DFT results

hcp Re, -2.4% biaxial strain in the (0001) plane by GGA-PBE -> volume per atom 14.5 Å3/atom [measured: unstrained Re (P63/mmc): volume = 14.71 Å³/atom (diffraction)]
AlSb (F-43m), +3% uniaxial strain along [001] by GGA-PBE -> volume per atom 30.8 Å3/atom [measured: unstrained AlSb (F-43m): volume = 28.86 Å³/atom (diffraction)]
Li3Br2Cl (P-3m1, no. 164) by r²SCAN -> volume per atom 19.3 Å3/atom
K3CoF6 (P21/c) by r2SCAN+U -> volume per atom 15.5 Å3/atom
Ac2NiCoO6 (P4/mmm, no. 123) by r²SCAN -> volume per atom 11.8 Å3/atom
TaAl5 (P6_322, no. 182) by EAM (force field) -> volume per atom 16.8 Å3/atom
Ti5FeSb2 (I4/mcm, no. 140) by r²SCAN -> volume per atom 17.4 Å3/atom [measured: volume = 17.76 Å³/atom (diffraction)]
HfZrB2 (P4/mmm, no. 123) by GGA-PBE -> volume per atom 14.4 Å3/atom